Simulation summary

| Compound | Symmetry | System | experimental value | Theory | V/N [Å³ per atom] |
|---|---|---|---|---|---|
| LiRh2Ge | Fm-3m | - | - | r²SCAN | 12.6 |
| SrGaO | P21/m | - | - | r²SCAN | 17.6 |
| Sc2V3O8 | C2 | - | - | r²SCAN | 11.7 |
| Pb2Ni(PO4)2 | P21/c | - | volume 13.26 Å³/atom (293 K, diffraction) | r²SCAN+U | 13.3 |
| Hf4Ni3 | P6/mmm | - | - | MACE-MPA-0 (machine-learned potential) | 16.8 |
| HgRhSi2 | P4/nmm | - | - | r²SCAN+SOC | 16.3 |
| MgMnF6 | R-3 | at a pressure of 10 GPa | - | GGA-PBEsol | 9.9 |
| Y5Te8 | C2/m | - | - | r²SCAN+rVV10 | 35.7 |
| Sb2Al3As5 | I-4m2 | at a pressure of 3 GPa | - | MACE-MPA-0 (machine-learned potential) | 25.6 |
| Fe3NiN4 | P-43m | - | - | GGA-PBEsol | 9.4 |
| Fe2CoPt | P4/mmm | - | - | r²SCAN | 12.7 |
| TlAmBr3 | Cmcm | - | - | r²SCAN+rVV10 | 33.8 |
| Sc2Zr5O13 | R3 | - | - | HSE06 | 11.3 |
| La5Sb4S | Immm | - | - | r²SCAN+rVV10 | 32.9 |
| AgCuAl2O4 | P-6m2 | - | - | PET-OMAD-S (machine-learned potential) | 10.4 |
| HfCu4Be | R3m | - | - | r²SCAN | 12.4 |